r2SCAN+rVV10 predicts that CuSbTe in Pnma, orthorhombic has a solar-weighted absorptance of an optically thick sample of 57 %, a daylight transmittance of a 10 nm film of 31 %, a hyperbolic window width of 0.00 eV and an average imaginary part of the interband relative permittivity (800–2500 nm) of 12.

r2SCAN+U predicts that SrNi2(PO4)2 in R-3 has an E_above_hull of 0.0 meV/atom and a D$_{calc}$ of 4.50 g/cm³.

r2SCAN+rVV10 with HSE06 band edges gives a V$_\text{H}$ center in NaBr·2H$_{2}$O in P2$_{1}$/c, monoclinic (4e (0.37, 0.51, 0.24)) a (+/0) CTL above the VBM of 1.35 eV, a (+/0) CTL below the CBM of 4.39 eV, a (0/-) CTL above the VBM of 2.04 eV and a (0/-) CTL below the CBM of 3.70 eV.

DFT (PBEsol) predicts that Ca$_{2}$RhCuGa in Imm2, orthorhombic (at 1.5 gigapascals) (remark: without LO-TO splitting) has a highest Γ-point phonon frequency of 240 cm⁻¹.

r2SCAN meta-GGA predicts that Ba4Sn5Ge2 in P2/m has a number of electrons in occupied 5p states per Ba atom of 6.0, a centre of gravity of the occupied Ba 5p states with respect to the Fermi energy of -13.93 eV, a number of electrons in occupied 5s states per Sn atom of 1.6, a centre of gravity of the occupied Sn 5s states with respect to the Fermi energy of -7.04 eV, a number of electrons in occupied 5p states per Sn atom of 3.1 and a centre of gravity of the occupied Sn 5p states with respect to the Fermi energy of -2.14 eV.

r2SCAN0 gives B$_{2}$AsP in R3m, rhombohedral ((1,1) superlattice) a calculated band gap of 2.59 eV.

r2SCAN meta-GGA gives La$_{3}$Pt$_{4}$Sb$_{4}$ in Immm, orthorhombic a σ$_{abs}$/V for a small spherical nanoparticle in water at λ = 400–700 nm of 15 μm²/μm³ and a σ$_{abs}$/V for a small spherical nanoparticle in water at λ = 700–1350 nm of 5.6 μm²/μm³.

DFT (PBEsol) predicts that a (010)-oriented BaIn$_{4}$Sb$_{2}$ surface in C2/m, monoclinic (thickness t = 12.7 Å) has a vacuum work function of 3.82 eV.

HSE06 hybrid DFT gives zincblende beryllium monosulfide ((110) in-plane biaxial strain of +2%) a calculated smallest valence-to-conduction band gap at the same k-point of 6.427 eV.

HSE06 hybrid DFT gives Na$_{5}$NiO$_{2}$S in P4/mmm, tetragonal a size of the largest magnetic moment inside any nickel atomic sphere of 0.92 μ_B.

r2SCAN with HSE06 band edges gives a Ni$_\text{Sr}$ center in orthorhombic distrontium silicide in Pnma, orthorhombic (4c site (0.15, 0.25, 0.58), most favorable growth conditions for this defect) (remark: further charges may be stable) a defect formation energy with E$_{F}$ halfway between the VBM and CBM of 2.43 eV.

r2SCAN+rVV10 predicts that InSe monolayer contacted by Ti(11-20) (remark: the sheet didn't stay whole) has an unrelaxed separation energy per unit area of 5.897 J/m², an interface distance d of 1.015 Å, a WF of the contact of 3.308 eV and a sheet-induced vacuum level shift of 1.943 eV.

r2SCAN meta-GGA predicts that Ni$_{6}$TaSb in Cmmm, orthorhombic has a DOS near E$_{F}$ (about ±0.2 eV) of 0.516 states/eV per atom.

DFT (PBEsol) gives ReFeCo in P3m1, trigonal a lowest ω$_{opt}$(Γ) (< 0 if imaginary) of 93.23 cm⁻¹.

a hybrid's calculation of manganese's light (HSE06 ΔSCF on r2SCAN+U's structure, scaled to measurement) gives post-perovskite calcium metastannate an E$_{em}$(Mn²⁺) of 1.963 eV.

r2SCAN meta-GGA predicts that Sc$_{2}$IrPd in P4/mmm, tetragonal has a Sc 3d projected DOS at the Fermi level (states/eV per Sc atom) of 0.42, an Ir 5d projected DOS at the Fermi level (states/eV per Ir atom) of 0.27 and a Pd 4d projected DOS at the Fermi level (states/eV per Pd atom) of 0.18.

r2SCAN meta-GGA gives Ir2MoAl in P4/mmm a Fermi-level density of states g(E$_{F}$) in the presence of SOC of 0.24 per eV per atom.

r2SCAN+rVV10 predicts that MnThTe$_{3}$ in Cmcm, orthorhombic has a Mn-site V$_{zz}$ of -4.52 ×10²¹ V/m², an EFG asymmetry parameter η at the Mn site of 0.06, a size of the Mn NMR quadrupolar coupling C$_{Q}$ of 36.1 MHz, a highest nuclear quadrupole resonance frequency of manganese of 10.8 MHz, a Th-site V$_{zz}$ of -13.6 ×10²¹ V/m² and an EFG asymmetry parameter η at the Th site of 0.71.

r2SCAN+rVV10 gives YSnVS5 in P4/nmm a D$_{calc}$ of 4.07 g/cm³, an energy above the lowest-energy combination of other phases of 295 meV/atom, a cohesive energy per atom of 4.57 eV per atom and a DOS(E$_{F}$) of 0.20 per eV per atom.

r2SCAN+rVV10 predicts that pentahydrite (MgSO$_{4}$·5H$_{2}$O) has an energy offset between the first and second valence bands of 0.00 eV.

v2-sregTM predicts that ZrPt$_{7}$ in Fm-3m, cubic (uniaxial strain ε = +3% along [111]) has a calculated band gap of 0.00 eV.

DFT-LDA predicts that LuHfRhIr in F-43m has a bulk modulus K of 190 GPa.

r2SCAN with HSE06 band edges gives a N$_\text{O}$ center in AgCuGa$_{2}$O$_{4}$ in P-6m2, hexagonal (2g position, fractional coordinates 0, 0, 0.18, growth environment where the defect forms most readily) (remark: further charges may be stable) a formation energy (charge -1, Fermi level at VBM) of 4.29 eV.

r2SCAN with HSE06 band edges predicts that a V$_\text{Sb}$ center in Na$_{3}$SbO$_{3}$ in I-43m, cubic (remark: further charges may be stable) has a (+/0) CTL above the VBM of 1.35 eV, a (+/0) CTL below the CBM of 2.73 eV, a (0/-) CTL above the VBM of 1.62 eV, a (0/-) CTL below the CBM of 2.47 eV, a (-/2-) CTL above the VBM of 2.55 eV and a (-/2-) CTL below the CBM of 1.54 eV.